Task: estimate the DFT-PBEsol result for trigonal InAl2N3 [No. 156].
Answer: lowest zone-center optical phonon frequency (negative if imaginary) 105.2 cm^-1, average linear thermal expansion coefficient at 300 K 3.450 ppm/°C, CTE perpendicular to c at 300 K 3.857 ppm/°C, CTE ∥ c at 300 K 2.636 ppm/°C, average Grüneisen parameter at 300 K 0.763 and isobaric heat capacity C_p at T = 300 K 102.48 J/(mol K)

Q: What does a learned potential, harmonic, on a structure that the potential relaxed and DFT didn't give for tetragonal Cs2HgS2 [No. 139]?
A: The upper-to-lower edge frequency ratio of the lowest phonon band gap (machine-learning potential, 1 if no gap) is 1.35, the zero-point energy from a machine-learned potential is 21.4 meV/atom and the vibrational entropy at 298 K from a machine-learning potential is 247.0 J/(mol K).

Task: estimate the DFT-PBEsol result for rock-salt ZnO [Fm-3m].
Answer: average linear thermal expansion coefficient at 300 K 13.87 ppm/°C, average Grüneisen parameter at 300 K 2.131, isobaric heat capacity C_p at T = 300 K 44.26 J/(mol K) and standard entropy at 298.15 K 48.12 J/(mol K)
When ZnO (Fm-3m) is measured, the linear thermal expansion coefficient is 15.9 10⁻⁶/K (nanostructure, 298 K, X-ray powder diffraction). When ZnO (P63mc) is measured, the Grüneisen parameter is 0.81. When ZnO (zincite, P63mc) is measured, the heat capacity is 40 J/(mol K) and the standard entropy is 43.64 J/(mol K) (298 K).

Q: What does PBEsol, harmonic give for rhombohedral Ca4LaN3 [No. 166]?
A: The ratio of upper to lower edge frequency of the lowest phonon band gap (PBEsol, 1 if no gap) is 1, the ZPE (PBEsol) is 41.6 meV/atom and the PBEsol vibrational entropy S_vib at 298 K is 218.4 J/(mol K).

Task: estimate the DFT-PBEsol result for rutile SnO2.
Answer: lowest zone-center optical phonon frequency (negative if imaginary) 103.0 cm^-1, average linear thermal expansion coefficient at 300 K 3.443 ppm/°C, CTE perpendicular to c at 300 K 3.143 ppm/°C, CTE ∥ c at 300 K 4.042 ppm/°C, average Grüneisen parameter at 300 K 0.752 and isobaric heat capacity C_p at T = 300 K 56.61 J/(mol K)
In experiments on it, the linear thermal expansion coefficient is 4.2 10⁻⁶/K (mean, within about 25-1000 C), the linear thermal expansion coefficient is 4.3 10⁻⁶/K (in the basal plane, 300 to 680 K), the linear thermal expansion coefficient is 3.7 10⁻⁶/K (rutile, along c), the Grüneisen parameter is 0.88 and the heat capacity is 52.6 J/(mol K) (tetragonal, 298 K).

Q: What does PET-OMAD-S (machine-learned potential) give for Ru3OsAl8 [Immm]?
A: The average linear thermal expansion coefficient at 300 K is 8.675 ppm/°C, the average Grüneisen parameter at 300 K is 1.697, the isobaric heat capacity C_p at T = 300 K is 263.4 J/(mol K) and the standard entropy at 298.15 K is 274.9 J/(mol K).

Task: estimate the DFT-PBEsol result for Heusler LuPd2In.
Answer: lowest zone-center optical phonon frequency (negative if imaginary) 92.70 cm^-1, average linear thermal expansion coefficient at 300 K 14.10 ppm/°C, average Grüneisen parameter at 300 K 2.383, isobaric heat capacity C_p at T = 300 K 101.76 J/(mol K) and standard entropy at 298.15 K 176.48 J/(mol K)

Task: estimate the PET-OMAD-S (machine-learned potential) result for zinc-blende BeSe [F-43m].
Answer: average linear thermal expansion coefficient at 300 K 7.150 ppm/°C, average Grüneisen parameter at 300 K 0.839, isobaric heat capacity C_p at T = 300 K 39.68 J/(mol K) and standard entropy at 298.15 K 43.68 J/(mol K)

Task: estimate the a learned potential, quasi-harmonic to first order, at constant pressure, on a structure that the potential relaxed and DFT didn't result for Cu2ZnGa [Pnma].
Answer: heat capacity at constant pressure at 300 K by a learned potential 99.6 J/(mol K)

Q: What does a learned potential, harmonic, at constant volume, on a structure that the potential relaxed and DFT didn't give for orthorhombic K3CuSi4 [No. 40]?
A: The harmonic phonon heat capacity at 298 K calculated with a machine-learned potential is 184.0 J/(mol K).

Q: What does r²SCAN+rVV10, harmonic give for half-Heusler YPdSb [No. 216]?
A: The vibrational entropy S_vib at 298 K (r2SCAN) is 112.5 J/(mol K), the lowest wavenumber of the cell-doubling phonons calculated with r2SCAN (negative if imaginary) is 78 cm^-1, the highest q = 0 phonon frequency from the analytic part of the r2SCAN dynamical matrix is 178 cm^-1, the average phonon frequency (r2SCAN) is 135 cm^-1, the E_ZPE (r2SCAN) is 25.0 meV/atom and the high-to-low edge ratio of the lowest-lying vibrational band gap at the r2SCAN level (1 if no gap opens) is 1.13.

Q: What does PET-OMAD-S (machine-learned potential) give for rock-salt BaS [Fm-3m]?
A: The average linear thermal expansion coefficient at 300 K is 12.96 ppm/°C, the average Grüneisen parameter at 300 K is 1.368, the isobaric heat capacity C_p at T = 300 K is 48.92 J/(mol K) and the standard entropy at 298.15 K is 80.76 J/(mol K).
In experiments on it, the linear thermal expansion coefficient is 12 10⁻⁶/K (cubic, 298 to 1273 K), the heat capacity is 49.4 J/(mol K) (298.15 K) and the standard entropy is 78.2 J/(mol K) (298.15 K, evaluated compilation).

Q: What does PET-OMAD, harmonic (on a structure that the potential relaxed and DFT didn't) give for Ti3Mo2In [P4/mmm]?
A: The upper-to-lower edge frequency ratio of the lowest phonon band gap (machine-learning potential, 1 if no gap) is 1.03, the zero-point energy from a machine-learned potential is 32.4 meV/atom, the vibrational entropy at 298 K from a machine-learning potential is 191.4 J/(mol K) and the harmonic phonon heat capacity at 298 K calculated with a machine-learned potential is 140.4 J/(mol K).

Q: What does PBEsol, harmonic give for orthorhombic Li7Rh [No. 53]?
A: The ratio of upper to lower edge frequency of the lowest phonon band gap (PBEsol, 1 if no gap) is 1, the ZPE (PBEsol) is 47.1 meV/atom, the PBEsol vibrational entropy S_vib at 298 K is 201.6 J/(mol K) and the vibrational heat capacity at 298 K from PBEsol harmonic phonon calculations is 173.6 J/(mol K).

Q: What does r²SCAN, harmonic, at constant volume give for rhombohedral Ra2BaTeO6 [No. 148]?
A: The harmonic heat capacity C_V at 298 K (r2SCAN) is 206 J/(mol K).

Task: estimate the a learned potential, quasi-harmonic to first order, at constant pressure, on a structure that the potential relaxed and DFT didn't result for tetragonal Cu4PS [No. 123].
Answer: heat capacity at constant pressure at 300 K by a learned potential 145.2 J/(mol K)